DFT-r2SCAN gives SrCoNiF7 (space group C2) a maximum atom-resolved spin moment of 3.190 μB.

RPBE predicts that Eu2CdZn (space group P4/mmm) (at 2 GPa) has a maximum atom-resolved spin moment of 6.960 μB.

PW91 gives elpasolite Rb2KCrF6(110) surface (slab thickness = 6.3 Å) a maximum atom-resolved spin moment of 2.767 μB.

DFT-HSE06 gives hexagonal perovskite rubidium nickel trichloride ((0001) in-plane biaxial strain of -3%) a maximum atom-resolved spin moment of 1.620 μB. Experimentally, unstrained RbNiCl3 (P63/mmc) has an ordered moment of 1.6 μB (for Ni, extrapolated to 0 K).

DFT-PBEsol gives rhombohedral LiGdSe2(11-20) surface (space group R-3m) (slab thickness = 8.1 Å) a maximum atom-resolved spin moment of 6.891 μB.

vdW-DF-cx predicts that triclinic Na4CuPdF8 (space group P-1) ((100) in-plane biaxial strain of +0.8%) has a maximum atom-resolved spin moment of 0.675 μB.

DFT-PBE predicts that the neutral Fe vacancy (VFe) (site 2 of 2) in triclinic SrFe2P4O14 (space group P-1) (supercell size: 42 atoms) (remark: not the ground state) has a maximum atom-resolved spin moment of 3.731 μB.

DFT-HSE06 gives a sheet of Cr2S2Se a maximum atom-resolved spin moment of 3.311 μB.

DFT-r2SCAN predicts that L21 Co2FeGe has a maximum atom-resolved spin moment of 3.111 μB.

DFT-r2SCAN gives half-Heusler ZrCoSb (at the lattice parameters of ZrCoBi) a maximum atom-resolved spin moment of 0.000 μB.

DFT (LDA) gives manganese metatitanate-II a maximum atom-resolved spin moment of 4.431 μB. In the lab, it shows an ordered moment of 3.9 μB (for Mn, at 2 K, by neutron diffraction).

PBEsol+U gives ilmenite-type nickel titanium oxide a maximum atom-resolved spin moment of 1.697 μB. When it is measured, the ordered moment is 2.2 μB (trigonal, for Ni, 4.2 K).